Calculated properties

- B2 RuAl (space group Pm3̄m, No. 221): PET-OMAD-S (machine-learned potential) mean linear thermal expansion coefficient at 300 K 8.288 10⁻⁶/K, mean Grüneisen parameter at 300 K 1.817, heat capacity at constant pressure at 300 K 44.98 J/(mol K), entropy at 298.15 K 50.68 J/(mol K)
- ZnCd3Se4 (space group P-43m): PET-OMAD-S (machine-learned potential) mean linear thermal expansion coefficient at 300 K 3.934 10⁻⁶/K, mean Grüneisen parameter at 300 K 0.426, heat capacity at constant pressure at 300 K 192.16 J/(mol K), entropy at 298.15 K 330.56 J/(mol K)
- SrPbW2O8 (space group I-4): PET-OMAD-S (machine-learned potential) mean linear thermal expansion coefficient at 300 K 12.89 10⁻⁶/K, mean Grüneisen parameter at 300 K 1.210, heat capacity at constant pressure at 300 K 237.8 J/(mol K), entropy at 298.15 K 312.6 J/(mol K)
- ordered K₀.₂₅Na₀.₇₅H (space group Pm3̄m, No. 221): PET-OMAD-S (machine-learned potential) (remark: doubtful) mean linear thermal expansion coefficient at 300 K 54.12 10⁻⁶/K, mean Grüneisen parameter at 300 K 1.659, heat capacity at constant pressure at 300 K 39.90 J/(mol K), entropy at 298.15 K 47.14 J/(mol K)
- BeH₂ (space group P3₁21, No. 152): PET-OMAD-S (machine-learned potential) (remark: doubtful) mean linear thermal expansion coefficient at 300 K 16.45 10⁻⁶/K, thermal expansion coefficient across the c axis at 300 K 33.83 10⁻⁶/K, thermal expansion coefficient along the c axis at 300 K -18.33 10⁻⁶/K, mean Grüneisen parameter at 300 K 0.585, heat capacity at constant pressure at 300 K 31.95 J/(mol K), entropy at 298.15 K 23.823 J/(mol K); vs measured: BeH2 (phase not stated): standard entropy 17.6 J/(mol K) (298 K)
- Ru₃OsAl₈ (space group Immm, No. 71): PET-OMAD-S (machine-learned potential) mean linear thermal expansion coefficient at 300 K 8.675 10⁻⁶/K, mean Grüneisen parameter at 300 K 1.697, heat capacity at constant pressure at 300 K 263.4 J/(mol K), entropy at 298.15 K 274.9 J/(mol K)
- rock-salt LiCl (space group Fm3̄m, No. 225): PBEsol mean linear thermal expansion coefficient at 300 K 40.94 10⁻⁶/K, mean Grüneisen parameter at 300 K 1.853, heat capacity at constant pressure at 300 K 48.98 J/(mol K), entropy at 298.15 K 57.48 J/(mol K); vs measured: linear thermal expansion coefficient 43 10⁻⁶/K (273 K), Grüneisen parameter 1.54 (expansion), heat capacity 48.03 J/(mol K) (298.15 K), standard entropy 59.33 J/(mol K) (298.15 K)
- ordered Sr₂.₅Ca₀.₅NBi (space group I4/mmm, No. 139): PET-OMAD-S (machine-learned potential) mean linear thermal expansion coefficient at 300 K 11.57 10⁻⁶/K, mean Grüneisen parameter at 300 K 1.139, heat capacity at constant pressure at 300 K 119.05 J/(mol K), entropy at 298.15 K 198.00 J/(mol K)
- AlSb (space group F-43m): PET-OMAD-S (machine-learned potential) mean linear thermal expansion coefficient at 300 K 2.378 10⁻⁶/K, mean Grüneisen parameter at 300 K 0.274, heat capacity at constant pressure at 300 K 45.50 J/(mol K), entropy at 298.15 K 65.32 J/(mol K); vs measured: linear thermal expansion coefficient 4.2 10⁻⁶/K (300 K), Grüneisen parameter 0.6 (high-temperature value, thermal expansion), heat capacity 46.4 J/(mol K) (298 K), standard entropy 64.2 J/(mol K) (sphalerite, 298 K, low-temperature calorimetry)
- TaV3 (space group Fm-3m): PBEsol mean linear thermal expansion coefficient at 300 K 8.101 10⁻⁶/K, mean Grüneisen parameter at 300 K 1.667, heat capacity at constant pressure at 300 K 99.48 J/(mol K), entropy at 298.15 K 131.92 J/(mol K)
- ordered Al₀.₂₅Ga₀.₇₅P (space group P4̄3m, No. 215): PBEsol mean linear thermal expansion coefficient at 300 K 4.413 10⁻⁶/K, mean Grüneisen parameter at 300 K 0.641, heat capacity at constant pressure at 300 K 43.14 J/(mol K), entropy at 298.15 K 50.00 J/(mol K)
- zinc-blende GaSb: PBEsol mean linear thermal expansion coefficient at 300 K 6.477 10⁻⁶/K, mean Grüneisen parameter at 300 K 0.730, heat capacity at constant pressure at 300 K 47.80 J/(mol K), entropy at 298.15 K 77.32 J/(mol K); vs measured: linear thermal expansion coefficient 6.9 10⁻⁶/K (zincblende, 300 K), Grüneisen parameter 0.75 (high-temperature value, thermal expansion), heat capacity 48.5 J/(mol K) (298.15 K), standard entropy 76.1 J/(mol K) (298.15 K, evaluated compilation)
- CsCl-type PdIn: PET-OMAD-S (machine-learned potential) mean linear thermal expansion coefficient at 300 K 17.92 10⁻⁶/K, mean Grüneisen parameter at 300 K 2.883, heat capacity at constant pressure at 300 K 50.90 J/(mol K), entropy at 298.15 K 87.00 J/(mol K)
- cubic BaF₂ (space group Fm3̄m, No. 225): PBEsol mean linear thermal expansion coefficient at 300 K 18.00 10⁻⁶/K, mean Grüneisen parameter at 300 K 1.684, heat capacity at constant pressure at 300 K 71.64 J/(mol K), entropy at 298.15 K 95.43 J/(mol K); vs measured: Grüneisen parameter 1.8, heat capacity 71.1 J/(mol K) (300.7 K), standard entropy 96.4 J/(mol K) (298 K)
- B1 ZrC, under 16 GPa: PBEsol mean linear thermal expansion coefficient at 300 K 3.869 10⁻⁶/K, mean Grüneisen parameter at 300 K 1.392, heat capacity at constant pressure at 300 K 36.16 J/(mol K), entropy at 298.15 K 29.80 J/(mol K); vs measured: ZrC (Fm-3m) at ambient pressure: linear thermal expansion coefficient 6.6 10⁻⁶/K (ceramic, mean up to this temperature), heat capacity 38.1 J/(mol K) (301.41 K, zone-refined, 11.20 wt% C), standard entropy 7.96 cal/(mol K) (single crystal, 298.15 K)
- antifluorite Li₂O: PBEsol mean linear thermal expansion coefficient at 300 K 18.93 10⁻⁶/K, mean Grüneisen parameter at 300 K 1.337, heat capacity at constant pressure at 300 K 53.40 J/(mol K), entropy at 298.15 K 36.09 J/(mol K); vs measured: linear thermal expansion coefficient 33.6 10⁻⁶/K (300 to 1280 K, mean linear coefficient), heat capacity 54.1 J/(mol K) (298 K), standard entropy 37.57 J/(mol K) (298 K)